Measured properties

## Ba6Y2Ti4O17 (12H, P63/mmc, Z = 2)
Lab-measured results
unit-cell volume: 899.3 Å³, or 15.50 Å³ per atom

## Na3Bi (Na3As type, P63/mmc, 8 atoms per cell)
Lab-measured results
unit-cell volume: 249.7 Å³, or 31.21 Å³ per atom

## TmIn3 (Pm-3m, Z = 1, diffraction)
Lab-measured results
unit-cell volume: 94.13 Å³, or 23.53 Å³ per atom

## Cs2PtCl6 (K2PtCl6 type, Fm-3m, 36 atoms per cell)
Lab-measured results
unit-cell volume: 1061 Å³, or 29.48 Å³ per atom

## BaZnF4 (Cmc21, Z = 4, 50 K, diffraction)
Lab-measured results
unit-cell volume: 355 Å³, or 14.79 Å³ per atom

## Sr3SmRhO6 (R-3c, hexagonal axes, 66 atoms per cell, powder X-ray diffraction)
Lab-measured results
unit-cell volume: 952.1 Å³, or 14.43 Å³ per atom

## CoTa2O6 (tetragonal, FeTa2O6 type, P42/mnm, 18 atoms per cell)
Lab-measured results
unit-cell volume: 206.3 Å³, or 11.46 Å³ per atom

## NaI (fcc, Fm-3m, Z = 4, 298 K)
Lab-measured results
unit-cell volume: 270.8 Å³, or 33.86 Å³ per atom

## (NH4)2PtCl6 (K2PtCl6 type, Fm-3m, Z = 4)
Lab-measured results
unit-cell volume: 958 Å³, or 14.09 Å³ per atom

## BaWO4 (H0_4 type, I41/a, Z = 4)
Lab-measured results
unit-cell volume: 403.5 Å³, or 16.81 Å³ per atom

## ZrTe2 (octahedral coordination, P-3m1, Z = 1)
Lab-measured results
unit-cell volume: 89.59 Å³, or 29.86 Å³ per atom

## Cs3P7 (tetragonal, P41, 40 atoms per cell)
Lab-measured results
unit-cell volume: 1368 Å³, or 34.19 Å³ per atom

## Mn3Rh (γ', ordered Cu3Au type, Pm-3m, Z = 1)
Lab-measured results
unit-cell volume: 55.39 Å³, or 13.85 Å³ per atom

## Ba2Mo15Se19 (In2Mo15Se19 type, R-3c, hexagonal axes, Z = 6)
Lab-measured results
unit-cell volume: 4805 Å³, or 22.25 Å³ per atom

## K2V3O8 (fresnoite structure, tetragonal, P4bm, Z = 2, 300 K, diffraction)
Lab-measured results
unit-cell volume: 409.1 Å³, or 15.74 Å³ per atom

## TiS2 (trigonal C6, P-3m1, Z = 1, 298 K)
Lab-measured results
unit-cell volume: 57.3 Å³, or 19.10 Å³ per atom

## Ba2LiReO6 (cubic ordered perovskite, Fm-3m, Z = 4)
Lab-measured results
unit-cell volume: 535 Å³, or 13.37 Å³ per atom

## K2MnC6O16N8H12 (P-1, 45 atoms per cell, 163 K, diffraction)
Lab-measured results
unit-cell volume: 480.1 Å³, or 10.67 Å³ per atom

## Hg2GeSe4 (I-4, Z = 2, diffraction)
Lab-measured results
unit-cell volume: 363 Å³, or 25.93 Å³ per atom

## CaMo6Se8 (rhombohedral, R-3, Z = 3, hexagonal axes)
Lab-measured results
unit-cell volume: 924.6 Å³, or 20.55 Å³ per atom

## C4SeO2 (Pnnm, Z = 4, diffraction)
Lab-measured results
unit-cell volume: 431 Å³, or 15.39 Å³ per atom

## LaCrO3 (Pm-3m, Z = 1, diffraction)
Lab-measured results
unit-cell volume: 59.32 Å³, or 11.86 Å³ per atom

## UH2C5N2O6 (C2/c, 128 atoms per cell, 298 K, diffraction)
Lab-measured results
unit-cell volume: 1572 Å³, or 12.28 Å³ per atom

## BaFe2O4 (Cmc21, 56 atoms per cell, diffraction)
Lab-measured results
unit-cell volume: 862.5 Å³, or 15.40 Å³ per atom

## LaH6Au3C6N6O3 (P63/mcm, 50 atoms per cell, 213 K, diffraction)
Lab-measured results
unit-cell volume: 720.8 Å³, or 14.42 Å³ per atom

## Tm2S3 (P21/m, Z = 4, diffraction)
Lab-measured results
unit-cell volume: 449.1 Å³, or 22.46 Å³ per atom

## Cs2AgF4 (I4/mmm, 14 atoms per cell, diffraction)
Lab-measured results
unit-cell volume: 297.8 Å³, or 21.27 Å³ per atom

## ZnH4C4N6 (Pbca, Z = 8, 293 K, diffraction)
Lab-measured results
unit-cell volume: 1377 Å³, or 11.48 Å³ per atom

## LuIr2 (Fd-3m, 24 atoms per cell, diffraction)
Lab-measured results
unit-cell volume: 415.2 Å³, or 17.30 Å³ per atom

## La21Mn8Sn7C12 (Fm-3m, 192 atoms per cell, 295 K, diffraction)
Lab-measured results
unit-cell volume: 4694 Å³, or 24.45 Å³ per atom

## Cd2H3C2SN3O5 (C2/c, Z = 8, 298 K, diffraction)
Lab-measured results
unit-cell volume: 1476 Å³, or 11.53 Å³ per atom

## GaFeO3 (Pna21, Z = 8, single crystal, 295 K, single-crystal X-ray diffraction)
Lab-measured results
unit-cell volume: 415.5 Å³, or 10.39 Å³ per atom